First-principles data

## NiPt6Zn5 (space group Immm)
r2SCAN results
bulk modulus K: 199 GPa

## Ag<sub>3</sub>ZnAl<sub>4</sub> (space group Pmn2<sub>1</sub>)
r2SCAN results
bulk modulus K: 96 GPa

## zinc-blende InSb (space group F-43m)
r2SCAN+rVV10 results
bulk modulus K: 46 GPa
lab value: bulk modulus = 46.6 GPa (300 K, from measured elastic constants)

## Sr<sub>2</sub>CaMoO<sub>6</sub> (space group C2/m)
r2SCAN results
bulk modulus K: 125 GPa

## Sr<sub>2</sub>SiSe<sub>4</sub> (space group P2<sub>1</sub>/m)
r2SCAN+rVV10 results
bulk modulus K: 36 GPa

## SiC (space group Pnnm)
SevenNet-0 (machine-learned potential) results
bulk modulus K: 163 GPa
lab value: SiC (phase not stated): bulk modulus = 224 GPa

## Sn<sub>3</sub>Ge<sub>2</sub>Si<sub>7</sub> (space group Cm)
PET-OMat-S (machine-learned potential) results
bulk modulus K: 63 GPa

## Sc<sub>2</sub>ZrNi<sub>3</sub>Al<sub>3</sub> (space group Amm2)
r2SCAN results
bulk modulus K: 127 GPa

## Li<sub>4</sub>Fe<sub>3</sub>CoAs<sub>4</sub> (space group P-42m)
r2SCAN results
bulk modulus K: 58 GPa

## Ca<sub>3</sub>Mg<sub>5</sub>Si<sub>8</sub>O<sub>24</sub> (space group P1)
r2SCAN results
bulk modulus K: 109 GPa

## Sr<sub>2</sub>RhZnN (space group P4/mmm)
PBEsol results
bulk modulus K: 70 GPa

## Y<sub>2</sub>NiCu<sub>3</sub> (space group Pmm2)
r2SCAN results
bulk modulus K: 92 GPa